compound	symmetry	system	method	remark	result	experiment
ZnAl	Fd-3m	-	LDA	doubtful	N(E) within ~0.2 eV of E_F 0.344 states/eV per atom	-
GaAlP2	R3m, #160	-	GGA-PBEsol	-	hole effective mass (harmonic mean over directions) 0.262 m_e	-
CuZn(CN)3	Ima2	-	r²SCAN	without LO-TO splitting	maximum zone-center phonon frequency (no LO-TO splitting) 2288 cm-1	-
AlGaN2	R-3m, #166	-	GGA-PBEsol	-	average electron effective mass 0.32 m_e	-
CdZnS2	R3m	-	GGA-PBEsol	-	calculated lowest direct band-gap energy E_dir 1.248 eV	-
TiOBr	Pmmn	-	r2SCAN+DMFT on the frontier bands at 600 K, paramagnetic	-	paramagnetic band gap from DMFT on the frontier bands 2.3 eV; frontier-band DMFT long-time local moment 1 Bohr magnetons	band gap = 1.65 eV
sodium tellurite (Na2TeO3)	P2_1/c, #14	-	G0W0 with the Bethe-Salpeter equation (from r2SCAN)	-	calculated optical bandgap at the G0W0/BSE level 4.77 eV; lowest direct exciton energy (G0W0+BSE) 4.82 eV; calculated exciton binding energy E_b accounted for in the optical band gap 0.67 eV	-
LuPtGe	Pnma, #62	wavelength: 633, thickness: 10	r²SCAN	-	plasma energy (minimum over polarisation directions) 3.75 eV; R at 633 nm 42 %; −ε_1/ε_2 at 633 nm 0.00; color coordinate L* 72; red–green coordinate a* -2; CIE 1976 colour parameter b* 3	-
NaRhSi2O6	C2/c, #15	-	HSE	-	calculated min. direct gap 3.85 eV	-
antimony selenoiodide (SbSeI)	Pnma, #62	-	a calculation of effective masses (r2SCAN on HSE06+D3's structure, without spin-orbit coupling)	-	average hole effective mass 0.94 m_e; electron effective mass for density of states calculations 0.92 m_e; lightest principal electron mass 0.20 m_e; largest principal value of the conduction-band effective mass tensor 0.83 m_e; CB to CB+1 separation ΔE at the CBM k-point 0.19 eV; hole DOS mass 3.00 m_e	-
BaPtSb	P-6m2, #187	-	r²SCAN	-	crystal density 8.42 g cm⁻³; energy relative to competing phases -83 meV/atom; cohesive energy 4.51 eV per atom; Fermi-level density of states 0.59 per eV per atom	-
molybdenum (Mo)	-	pressurized to 5 GPa	r²SCAN	-	volume per atom 15.4 Å3/atom	Mo (Im-3m) at ambient pressure: volume = 15.58 Å³/atom (diffraction)
half-Heusler TaCoSn	F-43m, #216	-	r²SCAN	-	E_f -0.25 eV per atom	-
ThGeP2N6	P1, #1	-	r²SCAN	without LO-TO splitting	maximum zone-center phonon frequency (no LO-TO splitting) 1030 cm-1	-
W2MnB2	P4/mbm, #127	-	GGA-PBEsol	-	volume per atom 10.4 Å3/atom	volume = 10.58 Å³/atom (diffraction)
Cs3AgS2	R-3c, #167	-	r2SCAN+rVV10	without LO-TO splitting	maximum zone-center phonon frequency (no LO-TO splitting) 341 cm-1	-
Rb2Te3	Pnma	-	r2SCAN+rVV10	-	calculated energy band gap 0.93 eV	-
ferrous chloride (FeCl2)	P6_3/mmc, #194	-	r2SCAN+rVV10	-	crystal density 3.54 g cm⁻³; cohesive energy 3.56 eV per atom	FeCl2 (R-3m): density = 3.162 g/cm³ (298 K), cohesive energy = 3.47 eV per atom (heats of formation)
Eu2O2Se	P-3m1, #164	-	r²SCAN	-	magnetic moment 2.40 Bohr magnetons per atom	-
KGeIO6	P312, #149	-	r2SCAN, of the electrons alone, at long wavelengths	-	refractive index 1.702; linear birefringence 0.251	-
MoGaGe	I4mm, #107	-	PBEsol with the coupling to phonons	-	electronic specific heat coefficient γ 6.42 mJ/(mol K²)	-
CaSn	Cmcm	-	LDA	-	N(E) within ~0.2 eV of E_F 0.505 states/eV per atom; avg. Fermi velocity v_F 4.144 10⁵ m/s	-
vacancy-ordered double perovskite cesium hexabromostannate	Fm-3m, #225	-	r²SCAN	-	crystal density 4.336 g cm⁻³; average distance from each atom to its closest neighbor 2.909 angstrom; cell length a 10.98 angstrom; mean nearest-neighbour (NN) separation for bromine 2.630 angstrom	a = 10.79 Å (J1_1 (K2PtCl6 type), diffraction)
barium chloride (BaCl2)	Fm-3m, #225	keeping the SrCl2 lattice	revPBE+D3	-	shear modulus (VRH average) 12.69 GPa; Hill-averaged Young's modulus 35.16 GPa; elastic stiffness c11 75.56 GPa; elastic stiffness c12 39.18 GPa; elastic stiffness c44 9.93 GPa	-
HgUO4	Cmmm, #65	-	r2SCAN+rVV10	-	rigidity modulus 25 GPa; tensile modulus 69 GPa	-
Na3SiBO5	P2_1, #4	-	a learned potential, on a structure that the potential relaxed and DFT didn't	-	volume after relaxation with a machine-learning interatomic potential instead of DFT 10.79 Å3/atom; formation energy from a machine-learning potential on its own relaxed structure without DFT relaxation -2.528 eV per atom; MLP-predicted formation energy with respect to competing phases for a structure relaxed by the MLP only, without DFT 98 meV/atom	-
EuTa2O6	P4/mmm, #123	-	r²SCAN	-	volume per atom 13.7 Å3/atom	EuTa2O6 (Pmmm): volume = 13.02 Å³/atom (diffraction)
BaCu2S2	I4/mmm, #139	-	r2SCAN+rVV10	-	Fröhlich polaron coupling constant α_e of conduction-band electrons 0.93; binding energy of the large electron polaron 25.6 meV; average energy of the polar LO modes 27 meV; ε_static (polaron model input) 21.2	-
NaBaFeH7	C222_1, #20	-	r2SCAN, of the electrons alone, at long wavelengths	-	refractive index 1.861; linear birefringence 0.014	-
Heusler MgNi2In	Fm-3m, #225	-	PET-OMAD-S (machine-learned potential)	without LO-TO splitting	maximum zone-center phonon frequency (no LO-TO splitting) 288 cm-1	-
ZrTa2B7	C2/m, #12	-	r²SCAN	-	calculated energy band gap 0.00 eV	-
K3Au3P2	R-3m	-	GGA-PBEsol	-	magnetic moment 0.00 Bohr magnetons per atom	-